First-principles data

## GaAlO3 (#33)
DFT (r2SCAN) results
clamped-ion dielectric permittivity ε(∞): 3.43
ionic contribution to the dielectric constant: 9.66
index of refraction: 1.85
birefringence Δn: 0.009
sub-gap reflectivity R: 0.089
electronic dipole polarizability: 5.14 Å³ per formula unit

## Sr3NiPtO6 (#167)
hybrid DFT (HSE06) results
clamped-ion dielectric permittivity ε(∞): 4.18
index of refraction: 2.04
birefringence Δn: 0.160
sub-gap reflectivity R: 0.118
electronic dipole polarizability: 18.3 Å³ per formula unit

## beta-La2WO6
hybrid DFT (HSE06) results
clamped-ion dielectric permittivity ε(∞): 4.40
index of refraction: 2.10
birefringence Δn: 0.010
sub-gap reflectivity R: 0.126
electronic dipole polarizability: 15.9 Å³ per formula unit

## Hf2Se3S3 (#6)
hybrid DFT (HSE06) results
clamped-ion dielectric permittivity ε(∞): 7.18
index of refraction: 2.68
birefringence Δn: 0.584
sub-gap reflectivity R: 0.208
electronic dipole polarizability: 28.8 Å³ per formula unit

## Ba2CrNbO6 (#225)
hybrid DFT (HSE06) results
clamped-ion dielectric permittivity ε(∞): 4.96
index of refraction: 2.23
birefringence Δn: 0.000
sub-gap reflectivity R: 0.145
electronic dipole polarizability: 17.8 Å³ per formula unit

## YGeF7 (P21/c)
hybrid DFT (HSE06) results
clamped-ion dielectric permittivity ε(∞): 2.13
index of refraction: 1.46
birefringence Δn: 0.007
sub-gap reflectivity R: 0.035
electronic dipole polarizability: 7.66 Å³ per formula unit

## C6H6Li2O6 (#12)
r2SCAN and r2SCAN+rVV10 results
clamped-ion dielectric permittivity ε(∞): 3.18
ionic contribution to the dielectric constant: 2.69
index of refraction: 1.78
birefringence Δn: 0.072
sub-gap reflectivity R: 0.079
electronic dipole polarizability: 17.5 Å³ per formula unit

## Na3Sn2ClF6 (#167)
hybrid DFT (HSE06) results
clamped-ion dielectric permittivity ε(∞): 2.78
index of refraction: 1.67
birefringence Δn: 0.172
sub-gap reflectivity R: 0.062
electronic dipole polarizability: 18.0 Å³ per formula unit

## barium hexafluoridoplatinate(IV) (#148)
DFT (r2SCAN) results
clamped-ion dielectric permittivity ε(∞): 2.73
ionic contribution to the dielectric constant: 4.64
index of refraction: 1.65
birefringence Δn: 0.074
sub-gap reflectivity R: 0.061
electronic dipole polarizability: 9.94 Å³ per formula unit

## T′-neodymium copper oxide (#139)
hybrid DFT (HSE06) results
clamped-ion dielectric permittivity ε(∞): 4.72
index of refraction: 2.17
birefringence Δn: 0.268
sub-gap reflectivity R: 0.136
electronic dipole polarizability: 12.6 Å³ per formula unit

## Sr2InAlS5 (#36)
DFT (r2SCAN) results
clamped-ion dielectric permittivity ε(∞): 5.17
ionic contribution to the dielectric constant: 9.32
index of refraction: 2.27
birefringence Δn: 0.081
sub-gap reflectivity R: 0.152
electronic dipole polarizability: 29.2 Å³ per formula unit

## Sr2B6O11 (P2/c)
DFT (r2SCAN) results
clamped-ion dielectric permittivity ε(∞): 2.32

## Na5InS4 (#11)
DFT (r2SCAN) results
clamped-ion dielectric permittivity ε(∞): 3.72
ionic contribution to the dielectric constant: 5.33
index of refraction: 1.93
birefringence Δn: 0.042
sub-gap reflectivity R: 0.100
electronic dipole polarizability: 26.3 Å³ per formula unit

## Ca2CrRuO6 (C2/m)
hybrid DFT (HSE06) results
clamped-ion dielectric permittivity ε(∞): 6.33
index of refraction: 2.52
birefringence Δn: 0.039
sub-gap reflectivity R: 0.186
electronic dipole polarizability: 16.9 Å³ per formula unit

## Li4(OH)3Cl (#11)
hybrid DFT (HSE06) results
clamped-ion dielectric permittivity ε(∞): 2.20
index of refraction: 1.48
birefringence Δn: 0.010
sub-gap reflectivity R: 0.038
electronic dipole polarizability: 8.24 Å³ per formula unit

## Ba2YGaS5 (#36)
hybrid DFT (HSE06) results
clamped-ion dielectric permittivity ε(∞): 4.93
index of refraction: 2.22
birefringence Δn: 0.095
sub-gap reflectivity R: 0.144
electronic dipole polarizability: 31.7 Å³ per formula unit

## Ca2HoTaO6 (P21/c)
DFT (r2SCAN) results
clamped-ion dielectric permittivity ε(∞): 4.08
index of refraction: 2.02
birefringence Δn: 0.025
sub-gap reflectivity R: 0.114
electronic dipole polarizability: 15.7 Å³ per formula unit

## strontium metavanadate (#162)
hybrid DFT (HSE06) results
clamped-ion dielectric permittivity ε(∞): 5.17
index of refraction: 2.27
birefringence Δn: 0.629
sub-gap reflectivity R: 0.151
electronic dipole polarizability: 15.9 Å³ per formula unit

## Ca2AgF6 (P-1)
hybrid DFT (HSE06) results
clamped-ion dielectric permittivity ε(∞): 2.47
index of refraction: 1.57
birefringence Δn: 0.183
sub-gap reflectivity R: 0.049
electronic dipole polarizability: 9.61 Å³ per formula unit

## SrYCuS3 (P21/m)
DFT (r2SCAN) results
clamped-ion dielectric permittivity ε(∞): 5.68
ionic contribution to the dielectric constant: 7.21
index of refraction: 2.38
birefringence Δn: 0.218
sub-gap reflectivity R: 0.167
electronic dipole polarizability: 19.8 Å³ per formula unit

## CuCoO3 (R-3)
hybrid DFT (HSE06) results
clamped-ion dielectric permittivity ε(∞): 11.2
index of refraction: 3.35
birefringence Δn: 0.041
sub-gap reflectivity R: 0.292
electronic dipole polarizability: 8.28 Å³ per formula unit

## Mg5MnSe6 (C2/m)
hybrid DFT (HSE06) results
clamped-ion dielectric permittivity ε(∞): 6.22
index of refraction: 2.49
birefringence Δn: 0.002
sub-gap reflectivity R: 0.183
electronic dipole polarizability: 37.2 Å³ per formula unit

## NaClO2·3H2O (#2)
hybrid DFT (HSE06) results
clamped-ion dielectric permittivity ε(∞): 2.16
index of refraction: 1.47
birefringence Δn: 0.100
sub-gap reflectivity R: 0.036
electronic dipole polarizability: 8.61 Å³ per formula unit

## BaAg2SiSe4 (#23)
hybrid DFT (HSE06) results
clamped-ion dielectric permittivity ε(∞): 6.26
index of refraction: 2.50
birefringence Δn: 0.198
sub-gap reflectivity R: 0.184
electronic dipole polarizability: 31.4 Å³ per formula unit

## Bi2ZnF12 (P-1)
r2SCAN and r2SCAN+rVV10 results
clamped-ion dielectric permittivity ε(∞): 2.68
ionic contribution to the dielectric constant: 3.83
index of refraction: 1.64
birefringence Δn: 0.011
sub-gap reflectivity R: 0.058
electronic dipole polarizability: 17.1 Å³ per formula unit

## Hg(ClO3)(OH) (#57)
hybrid DFT (HSE06) results
clamped-ion dielectric permittivity ε(∞): 2.92
index of refraction: 1.71
birefringence Δn: 0.176
sub-gap reflectivity R: 0.068
electronic dipole polarizability: 8.74 Å³ per formula unit

## CrP2O6 (#15)
hybrid DFT (HSE06) results
clamped-ion dielectric permittivity ε(∞): 2.74
index of refraction: 1.66
birefringence Δn: 0.018
sub-gap reflectivity R: 0.061
electronic dipole polarizability: 9.43 Å³ per formula unit

## CdSc2O4 (#227)
DFT (r2SCAN) results
clamped-ion dielectric permittivity ε(∞): 4.20
frequency of the lowest Γ-point optical mode: 127 cm^-1
highest Γ-point phonon frequency including LO–TO splitting: 656 cm^-1
average frequency ω_avg of the polar lattice vibrations: 286 cm^-1
smallest principal static dielectric constant: 15.3

## VW2Se2S4 (#156)
r2SCAN+U+rVV10 and HSE06 results
clamped-ion dielectric permittivity ε(∞): 11.7
ionic contribution to the dielectric constant: 0.03
index of refraction: 3.42
birefringence Δn: 1.648
sub-gap reflectivity R: 0.300
electronic dipole polarizability: 32.6 Å³ per formula unit

## yttrium tribromide (#148)
hybrid DFT (HSE06) results
clamped-ion dielectric permittivity ε(∞): 3.24
index of refraction: 1.80
birefringence Δn: 0.080
sub-gap reflectivity R: 0.082
electronic dipole polarizability: 14.0 Å³ per formula unit

## Bi2Ga4O9 (#55)
hybrid DFT (HSE06) results
clamped-ion dielectric permittivity ε(∞): 4.09
index of refraction: 2.02
birefringence Δn: 0.062
sub-gap reflectivity R: 0.114
electronic dipole polarizability: 23.7 Å³ per formula unit
expt.: refractive index = 2.089 (at 580 nm, least principal value, prism method)

## BaCaAg2As2 (#164)
r2SCAN and r2SCAN+rVV10 results
clamped-ion dielectric permittivity ε(∞): 13.7
ionic contribution to the dielectric constant: 21.5
index of refraction: 3.71
birefringence Δn: 0.760
sub-gap reflectivity R: 0.331
electronic dipole polarizability: 28.3 Å³ per formula unit